Computed values

tetragonal MoBO₄ (#82)
functional: SevenNet-l3i5 (machine-learned potential)
remark: doubtful: it relaxed to a cell whose proportions differ from the given one's by over 8%
V/N: 15.9 Å³/atom

MoPt6Ag (P4/mmm)
functional: DFT (r2SCAN)
mean Bader charge on molybdenum atoms: 1.33 e
mean Bader charge on platinum atoms: -0.27 e
mean Bader charge on silver atoms: 0.28 e

Ga2SeS (Cm), sheet, 1 layer
functional: rVV10
remark: doubtful
surface ionisation energy: 6.05 eV

SrS3 (P-421m)
functional: DFT (r2SCAN)
bulk modulus: 43 GPa

monoclinic Cu₂MgSiTeSe₃ (#8)
functional: DFT (r2SCAN)
highest longitudinal-optic (LO) polar mode frequency: 414 1/cm

rhombohedral Sc₂ZrN₂ (#166)
functional: DFT (r2SCAN)
remark: metallic, and in good metals electrons carry most of the heat
PBEsol Wiedemann-Franz electronic thermal conductivity κel at 300 K: 33 W/m-K
bulk-to-shear modulus ratio: 2.23
longitudinal sound velocity vL: 6.78 km s⁻¹
shear sound velocity: 3.59 km s⁻¹
Debye velocity: 4.01 km s⁻¹
Debye temperature TD: 490 K
κph,min: 1.3 W/m-K

orthorhombic ScCoAs (#62)
functional: DFT (r2SCAN)
V/N: 15.1 Å³/atom

orthorhombic EuCo₂Ga₃ (#63), 151Eu Mössbauer spectrum
functional: DFT (r2SCAN)
Eu isomer shift relative to EuF₃: -9.0 mm/s
quadrupole coupling eQV_zz at the Eu site: -14.67 mm/s
EFG Vzz (Eu): -11.7 ×10²¹ V/m²
asymmetry parameter of the electric field gradient at Eu: 0.02

tetragonal La₂IrO₅ (#87), under 2.5 GPa pressure
functional: DFT (r2SCAN)
cell parameter a: 9.074 Å
c-axis length: 5.645 Å
ρ_calc: 7.860 g/cm³
average nearest-neighbor distance: 2.095 Å
min. Ir–1NN distance: 1.927 Å
distance from Ir to its farthest first-shell neighbor: 1.927 Å

hexagonal Ti₄CdSiC₂ (#187)
functional: PET-OMAD-S (machine-learned potential)
bulk modulus: 132 GPa

triclinic Sc₁₁Nb₃O₂₄ (#1)
functional: hybrid DFT (HSE06)
calculated minimum direct band gap: 4.85 eV
calculated band gap including spin-orbit coupling: 4.79 eV

kotulskite (PdTe) (#194), uniaxial [11̄00] strain of +2.4%
functional: PET-OMat-S (machine-learned potential)
V/N: 22.2 Å³/atom
measured: unstrained PdTe (P63/mmc): volume 21.17 Å³/atom (diffraction)

Sc5HfCu6 (Cmmm)
functional: DFT (r2SCAN)
density of states at the Fermi level: 0.59 per eV per atom

orthorhombic NaNi₃Al₄O₁₂ (#38)
functional: DFT (r2SCAN)
calculated minimum direct band gap: 0.88 eV

tetragonal Sr₂MgRhO₆ (#87)
functional: DFT (r2SCAN)
θCW: -306 K

B1 RbI
functional: r2SCAN shifted to the HSE06 gap with spin–orbit coupling
direct absorption edge (α = 10 μm⁻¹): 5.56 eV
coefficient of direct absorption for 589 nm light: 0.00 per μm
η_max of an ideal 0.5 μm thick solar cell (direct transitions only): 0.0 %